Experiments find that UTl3 (Pm-3m, 4 atoms per cell) has a cell volume V of 102.1 Å³.
Experiments find that Ca9B2C4Cl8 (Cmcm, 92 atoms per cell, diffraction) has a cell volume V of 1886 Å³.
Experiments find that Sr2CoAg2(SeO)2 (I4/mmm, 18 atoms per cell, 298 K, powder neutron diffraction) has a cell volume V of 326.9 Å³.
Experiments find that K2PdP2S6 (Pnma, 44 atoms per cell) has a cell volume V of 1113 Å³.
Experiment gives ZnGeN2 (Pna21, Z = 4, powder XRD) a cell volume V of 182.9 Å³.
Experiment gives Ru (hcp, P63/mmc, 2 atoms per cell, 298 K) a cell volume V of 26.96 Å³.
Experiments find that Cr2WO6 (P42/mnm, 18 atoms per cell, diffraction) has a cell volume V of 185 Å³.
Experiments find that Fe7Se8 (P3121, Z = 3, diffraction) has a cell volume V of 777.3 Å³.
Experiments find that ErFe4Ge2 (ZrFe4Si2 type, P42/mnm, Z = 2) has a cell volume V of 200.8 Å³.
Experiment gives Tm (P63/mmc, 2 atoms per cell, diffraction) a cell volume V of 60.55 Å³.
Experiment gives MnSi (B20 cubic, P213, Z = 4, 300 K) a cell volume V of 94.57 Å³.
Experiment gives Mg(SbO2)2 (P42/mbc, 28 atoms per cell, 300 K, X-ray powder diffraction) a cell volume V of 423.8 Å³.
Experiment gives Cs2UPd3S6 (Fmmm, Z = 8, 100 K, diffraction) a cell volume V of 2494 Å³.
Experiment gives CoH8C3N2O6 (P212121, Z = 4, 200 K, diffraction) a cell volume V of 803.8 Å³.
Experiments find that LaNi5 (CaCu5 type, P6/mmm, 6 atoms per cell, annealed at 1000 °C for 12 days, X-ray diffraction) has a cell volume V of 86.67 Å³.
Experiment gives EuMg2Sb2 (P-3m1, Z = 1, X-ray diffraction) a cell volume V of 147.4 Å³.
Experiment gives Si (Ia-3, 16 atoms per cell, diffraction) a cell volume V of 292.2 Å³.
Experiment gives MgTi2O4 (cubic spinel, Fd-3m, 56 atoms per cell, 275 K, neutron powder diffraction) a cell volume V of 613.2 Å³.
Experiment gives LaFe4As12 (filled skutterudite, Im-3, 34 atoms per cell) a cell volume V of 577 Å³.
Experiment gives Nb5As4Pd4 (I4/m, 26 atoms per cell, diffraction) a cell volume V of 413.2 Å³.
Experiment gives YbNi4Cd (F-43m, 24 atoms per cell, single crystal, 295 K, powder XRD with Si standard) a cell volume V of 339.3 Å³.
Experiments find that Hg3Se2F2 (cubic, I213, Z = 4) has a cell volume V of 590 Å³.
Experiment gives K4BaGe3O9 (C2, 68 atoms per cell, diffraction) a cell volume V of 1179 Å³.
Experiments find that Na8CeSi6O18 (R-3m, hexagonal axes, 99 atoms per cell, 296 K, diffraction) has a cell volume V of 1248 Å³.